Simulation summary

Li2TiSiO5 [P4/nmm] was studied in r2SCAN meta-GGA (remark: has imaginary modes), where its most imaginary phonon frequency equals -92 cm-1, its highest phonon frequency equals 1054 cm-1 and its highest longitudinal phonon frequency at gamma equals 1054 cm-1.
Within r2SCAN+rVV10, La$_{4}$AsTe$_{3}$ [Cmmm] is found to have a states at the Fermi level per eV per atom of its element (La 5d) of 0.75, a states at the Fermi level per eV per atom of its element (La 4f) of 0.15, a states at the Fermi level per eV per atom of its element (As 4s) of 0.003, a states at the Fermi level per eV per atom of its element (As 4p) of 0.054, a states at the Fermi level per eV per atom of its element (Te 5s) of 0.003 and a states at the Fermi level per eV per atom of its element (Te 5p) of 0.066.
Al$_{4}$Ga$_{3}$InN$_{8}$ [P3m1] (at 3 GPa) was studied in HSE06 hybrid DFT, where its calculated band gap equals 2.66 eV.
Within r2SCAN+rVV10, C$_{14}$H$_{12}$CdN$_{8}$S$_{2}$(010) surface [P$\bar{1}$] (H termination above H and C) is found to have a cleavage energy of 14.2 meV/Å² and a tensile surface stress averaged over directions of 0.1 N/m.
C3H8N2S2 [P21/c] was studied in r2SCAN+rVV10, where its electron mass (normal to the bc plane) equals 1.1 m_e, its electron mass (along b) equals 1.2 m_e and its electron mass (along c) equals 5.5 m_e.
Within r2SCAN meta-GGA, La3CoSi2 [Pnma] is found to have a density of 5.78 g/cm³, an energy above competing phases of 29 meV/atom, a cohesive energy of 4.90 eV/atom and a states at Fermi level of 0.37 per eV per atom.
Ni on Zr's site in BaZrO3 [I4/mcm] (in the growth that favours it most) was studied in r2SCAN with HSE06 band edges (remark: further charges may be stable), where its formation energy with Fermi level in mid gap equals 0.33 eV.
Within r2SCAN meta-GGA, Al$_{6}$Ag$_{2}$Cu [Immm] is found to have an elastic constant (C44) of 56.6 GPa, an elastic constant (C55) of 31.8 GPa and an elastic constant (C66) of 59.5 GPa.
Within r2SCAN meta-GGA, RuCoLa$_{2}$Si$_{2}$ [P$\bar{4}$m2] is found to have a plasma frequency of 2.47 eV, a rms Fermi velocity of 3.68 ×10⁵ m/s, a resistivity times mean free path of 31.8 ×10⁻¹⁶ Ω m², a lowest plasma frequency of 2.42 eV, a highest plasma frequency of 2.56 eV and a resistivity times mean free path along best axis of 31.5 ×10⁻¹⁶ Ω m².
Within r2SCAN meta-GGA, AlCuPd$_{2}$ [I4/mmm] is found to have a bulk modulus of 177 GPa.
Within r2SCAN meta-GGA, rock-salt tantalum carbide is found to have a density of 14.43 g/cm³, an energy above competing phases of -30 meV/atom, a cohesive energy of 8.47 eV/atom and a states at Fermi level of 0.30 per eV per atom. As measured, it has a density of 14.7 g/cm³ (listed as bulk density) and a cohesive energy of 8.485 eV per atom (NaCl-type).
$\mathrm{Co_{Ga}}$ in gallium nitride was studied in HSE06 hybrid DFT, where its zero phonon line (electron capture at charge 0) equals 1.74 eV, its relaxation energy (electron capture at charge 0) equals 0.50 eV, its mean phonon energy (electron capture at charge 0) equals 77 meV, its lower bound on the Huang Rhys factor (electron capture at charge 0) equals 6.4, its classical barrier to nonradiative capture (electron capture at charge 0) equals 0.77 eV and its emission peak if radiative (electron capture at charge 0) equals 1.24 eV.
manganese dioxide [Pnnm] was studied in AM05, where its density of states within about 0.2 eV of the Fermi level equals 0.285 states/eV per atom and its largest spin moment on one atom equals 2.393 μB. Measurements on MnO2 (rutile, P42/mnm) find an ordered moment of 2.34 μB (for Mn, neutron scattering).
Within r2SCAN+rVV10, HfS$_{2}$ monolayer covered by t-HfO$_{2}$(101) (remark: it rests on a soft mode; an idealized interface; this method failed its lab check) is found to have an inverse interface capacitance with relaxed ions of 5.3 m²/F and an added equivalent oxide thickness with relaxed ions of 1.8 Å.
Ni$_{4}$AuRuSi$_{6}$ [Pmm2] was studied in SevenNet-l3i5 (machine-learned potential) (remark: without LO-TO splitting), where its highest zone-center phonon frequency equals 406 cm-1.
Within r2SCAN + spin-orbit coupling, aluminum telluride [R3] is found to have a r2SCAN gap with the coupling of 0.84 eV. In experiments on Al2Te3 (phase not stated), the band gap is 2.5 eV.
F on O's site in kermesite (Sb2OS2) [P-1] (site 2i at 0.03 0.4 0.07, in the growth that favours it most) was studied in r2SCAN+rVV10 with HSE06 band edges (remark: further charges may be stable), where its formation energy with Fermi level at valence band top (charge +1) equals -0.94 eV and its formation energy with Fermi level at valence band top (charge 0) equals 1.01 eV.
PtRhNi$_{2}$Ge$_{2}$ [P4mm] was studied in r2SCAN meta-GGA, where its states at the Fermi level per eV per atom of its element (Ni 3d) equals 0.57, its states at the Fermi level per eV per atom of its element (Rh 4d) equals 0.51, its states at the Fermi level per eV per atom of its element (Pt 5d) equals 0.17, its states at the Fermi level per eV per atom of its element (Ge 4s) equals 0.052 and its states at the Fermi level per eV per atom of its element (Ge 4p) equals 0.19.
Within a dielectric-dependent hybrid + spin-orbit coupling, the junction between Ba$_{0.5}$Ca$_{0.5}$Hf$_{0.25}$Ti$_{0.75}$O$_{3}$ and LaScO$_{3}$ (substrate: K$_{0.5}$Na$_{0.5}$TaO$_{3}$(001)) (remark: this method failed a lab check: barrier for electrons) is found to have an electron barrier from the first layer into the second of 2.624 eV.
YFeNiGe2 [I-4m2] was studied in r2SCAN meta-GGA, where its elastic constant (C11) equals 183 GPa, its elastic constant (C12) equals 82.1 GPa, its elastic constant (C13) equals 87.1 GPa, its elastic constant (C33) equals 174 GPa, its elastic constant (C44) equals 68.0 GPa and its elastic constant (C66) equals 49.5 GPa.
Within r2SCAN meta-GGA, Eu3TiO6 [Cmc21] is found to have a volume of 14.9 Å³/atom.
Within r2SCAN meta-GGA, Ga$_{3}$Fe$_{2}$ [P$\bar{3}$m1] is found to have a density of 7.24 g/cm³, a cohesive energy of 3.67 eV/atom and a states at Fermi level of 0.304 per eV per atom.
ScHfTi [P-6m2] was studied in r2SCAN meta-GGA, where its interband ε2 (3 eV) equals 15 and its interband ε2 (5 eV) equals 6.7.
Within r2SCAN+rVV10, C14H18F6N2O2 [P-1] is found to have a bulk modulus of 15 GPa.
A neutral O vacancy in Li2O [Fm-3m] (O-rich) was studied in r2SCAN meta-GGA, where its unrelaxed formation energy equals 7.44 eV and its change of net moment equals 0.0 μB.
Within r2SCAN meta-GGA, Cs2SO4 [Pnma] is found to have an electrons per atom (filled shells, Cs 5p) of 6.0, a band centre from the valence band top (filled shells, Cs 5p) of -6.19 eV, an electrons per atom (filled shells, S 3p) of 1.2, a band centre from the valence band top (filled shells, S 3p) of -5.52 eV, an electrons per atom (filled shells, O 2p) of 5.0 and a band centre from the valence band top (filled shells, O 2p) of -2.29 eV.
Within r2SCAN meta-GGA, TaTiGeC [P6$_{3}$mc] (remark: metallic, and in good metals electrons carry most of the heat) is found to have a bulk over shear modulus of 2.25, a longitudinal sound speed of 5.67 km/s, a transverse sound speed of 3.00 km/s, a mean sound speed of 3.35 km/s, a Debye temperature of 417 K and a minimum lattice thermal conductivity of 1.1 W/(m K).
Within r2SCAN meta-GGA, Cu$_{2}$ScCa [P4/mmm] is found to have a reflectance (450 nm) of 38 %, a reflectance (550 nm) of 50 %, a reflectance (633 nm) of 53 % and a reflectance (650 nm) of 52 %.
Ca$_{5}$Au$_{2}$ on a β-Ga$_{2}$O$_{3}$($\bar{2}$01) substrate was studied in r2SCAN meta-GGA, where its interface energy equals -4.86 J/m².
type-II clathrate Ge [Fd-3m] (at 300 K) was studied in r2SCAN meta-GGA, where its lattice thermal conductivity equals 25 W/(m K), its isotopically pure lattice thermal conductivity equals 28 W/(m K), its lattice thermal conductivity in 100 nm grains equals 4.6 W/(m K), its lattice thermal diffusivity equals 17 mm²/s, its isochoric heat capacity equals 1.47 MJ/(m³ K) and its heat capacity weighted anharmonic linewidth percent of frequency equals 0.35. Experiment gives Ge (diamond, Fd-3m) a thermal conductivity of 0.6 W/(cm K) (300 K).
Cr3C2 [Pnma] was studied in BEEF-vdW, where its spin moment of Cr equals 0.00 μB and its spin moment of C equals 0.00 μB.
Co$_{3}$Ti$_{7}$ [P6$_{3}$mc] was studied in r2SCAN meta-GGA, where its states at the Fermi level equals 0.97 per eV per atom.